## PbPtS2 in Cmc21
r²SCAN results
density: 7.72 g/cm³
cohesive energy: 4.07 eV/atom

## Li8PbO6 in R-3
PBEsol results
density: 4.305 g/cm³
mean distance to the nearest neighbour: 1.930 Å
lattice constant a: 5.535 Å
lattice constant c: 15.64 Å
mean distance from the Pb site to its 6 nearest neighbours: 2.199 Å
expt.: a = 5.543, c = 15.63 Å (diffraction)